## Cr2N (P-31m, 9 atoms per cell, diffraction)
Experimental results
cell volume V: 89.75 Å³, or 9.97 Å³ per atom

## Hf54Os17 (Immm, 142 atoms per cell, diffraction)
Experimental results
cell volume V: 2847 Å³, or 20.05 Å³ per atom

## CeAl5Ni2 (Immm, Z = 2, diffraction)
Experimental results
cell volume V: 267.3 Å³, or 16.70 Å³ per atom

## CeSF (PbClF type, P4/nmm, 6 atoms per cell)
Experimental results
cell volume V: 111.8 Å³, or 18.63 Å³ per atom

## Ti2SnC (P63/mmc, Z = 2)
Experimental results
cell volume V: 118.5 Å³, or 14.82 Å³ per atom

## Ho3Os4Ge13 (Pr3Rh4Sn13 type, Pm-3n, 40 atoms per cell)
Experimental results
cell volume V: 722.5 Å³, or 18.06 Å³ per atom

## Cs2NbCuSe4 (Fddd, Z = 8, 293 K, X-ray diffraction)
Experimental results
cell volume V: 2137 Å³, or 33.39 Å³ per atom

## TaC (B1 (NaCl), Fm-3m, 8 atoms per cell, MC_x)
Experimental results
cell volume V: 88.42 Å³, or 11.05 Å³ per atom

## AgInTe2 (chalcopyrite, I-42d, 16 atoms per cell)
Experimental results
cell volume V: 515.4 Å³, or 32.21 Å³ per atom

## K3Na(SO4)2 (glaserite, P-3m1, 14 atoms per cell)
Experimental results
cell volume V: 201.5 Å³, or 14.40 Å³ per atom

## Pt2Al3 (Ni2Al3 type, P-3m1, 5 atoms per cell)
Experimental results
cell volume V: 79.31 Å³, or 15.86 Å³ per atom

## Li (Im-3m, 2 atoms per cell, 98 K)
Experimental results
cell volume V: 42.14 Å³, or 21.07 Å³ per atom